MgCaGe (P4/nmm); hybrid DFT (HSE06); computed band gap 0.5 eV
Sn3Pt4CaSr2 (P-4m2); DFT (r2SCAN); computed band gap 0.0 eV
Ni3RuLu2 (R-3m), -1.2% equibiaxial strain in (10-10); hybrid DFT (HSE06); computed band gap 0.0 eV
ZnCuNi6 (P-6m2); DFT (r2SCAN); computed band gap 0.0 eV
HgCaTe2 (Pa-3); r2SCAN+rVV10; computed band gap 2.3 eV
Rh8IrRuV2 (C2/m); optB88-vdW; computed band gap 0.0 eV
C7H6N4Te (P-1); HSE06+D3; computed band gap 2.5 eV
Cu2NiGeS4 (Fmm2); DFT (r2SCAN); computed band gap 0.0 eV; vs expt.: Cu2NiGeS4 (I-4): band gap = 1.8 eV (film)
Ba6Rh2Ag (C2/m); DFT (r2SCAN); computed band gap 0.0 eV
PtSrH4 (Immm); revTPSS; computed band gap 1.8 eV
VFeBiO5 (P-1); hybrid DFT (HSE06); computed band gap 2.2 eV
GeS2 (P21/c); HSE06+D3; computed band gap 3.3 eV; vs expt.: GeS2 (amorphous): optical gap = 3.15 eV